DFT results

* Pt3CuAl8 [R-3m]: LDA magnetic moment per atom 0.00 Bohr magnetons per atom
* LuIrBe [P63/mmc]: r2SCAN magnetic moment per atom 0.00 Bohr magnetons per atom
* Rb3Fe5O9 [P-3m1]: r2SCAN+U magnetic moment per atom 0.00 Bohr magnetons per atom
* Zr(SO4)2 [P-3m1]: r2SCAN magnetic moment per atom 0.00 Bohr magnetons per atom
* PtSn2S6 [P-31m]: r2SCAN magnetic moment per atom 0.00 Bohr magnetons per atom
* Ca2NiCd [Cmcm]: r2SCAN (remark: the magnetic order is undecided) magnetic moment per atom 0.00 Bohr magnetons per atom
* Tl6ThI10 [P-1]: r2SCAN+rVV10 magnetic moment per atom 0.00 Bohr magnetons per atom
* YAlGeO5 [Pbam]: r2SCAN magnetic moment per atom 0.00 Bohr magnetons per atom
* LiVI3 [R3c]: PBE magnetic moment per atom 0.60 Bohr magnetons per atom
* RuCo2Cu [Cm], +1.5% biaxial strain in the (100) plane: LDA magnetic moment per atom 0.76 Bohr magnetons per atom
* Sr3Ir4Sb4 [I-43m]: PBE magnetic moment per atom 0.00 Bohr magnetons per atom
* LiLaGe2 [Pnma]: r2SCAN+rVV10 magnetic moment per atom 0.00 Bohr magnetons per atom
* ScNiGe2 [Cmcm]: r2SCAN magnetic moment per atom 0.00 Bohr magnetons per atom
* LuPd3B [Pm-3m]: r2SCAN magnetic moment per atom 0.00 Bohr magnetons per atom
* P2Se3 [C2]: optB86b-vdW magnetic moment per atom 0.00 Bohr magnetons per atom
* NaHfON [P21/m]: r2SCAN+rVV10 magnetic moment per atom 0.00 Bohr magnetons per atom
* BaCaF8 [P2/m]: r2SCAN+rVV10 magnetic moment per atom 0.00 Bohr magnetons per atom
* ReCo3B2 [P6/mmm]: PBE magnetic moment per atom 0.00 Bohr magnetons per atom
* RaPt2O4 [P-1]: r2SCAN (remark: the magnetic order is undecided) magnetic moment per atom 0.04 Bohr magnetons per atom
* Cs2GaTeI3 [Amm2]: r2SCAN+rVV10 magnetic moment per atom 0.00 Bohr magnetons per atom
* K5BiMoO4 [P21]: r2SCAN magnetic moment per atom 0.00 Bohr magnetons per atom
* Fr2ThI4Br2 [I4/mmm]: r2SCAN+rVV10 magnetic moment per atom 0.00 Bohr magnetons per atom
* LaRh6Be4 [P-6m2]: r2SCAN magnetic moment per atom 0.00 Bohr magnetons per atom
* Na2FeF4 [Cmmm]: r2SCAN+rVV10 (remark: the magnetic order is undecided) magnetic moment per atom 0.57 Bohr magnetons per atom
* L21 Ni2MnSb: PBE magnetic moment per atom 1.00 Bohr magnetons per atom; vs measured: saturation moment per atom = 0.8175 μB (low-temperature magnetization)
* NaTl2InF6 [Fm-3m]: PBE0 magnetic moment per atom 0.00 Bohr magnetons per atom
* NbBeZn [Imma]: PBE magnetic moment per atom 0.00 Bohr magnetons per atom
* CaMg2Si3 [P6/mmm]: PBEsol magnetic moment per atom 0.00 Bohr magnetons per atom
* cubic perovskite MgCoH3: r2SCAN magnetic moment per atom 0.00 Bohr magnetons per atom
* LiMn2HF4 [I41/amd]: r2SCAN+U magnetic moment per atom 0.00 Bohr magnetons per atom
* DyCo3B2 [P6/mmm]: r2SCAN (remark: 4f moments left out) magnetic moment per atom 0.00 Bohr magnetons per atom; vs measured: saturation moment per atom = 1.573 μB (magnetization at 4.2 K up to 7 T)
* Li4SnS4 [I-42m]: r2SCAN+rVV10 magnetic moment per atom 0.00 Bohr magnetons per atom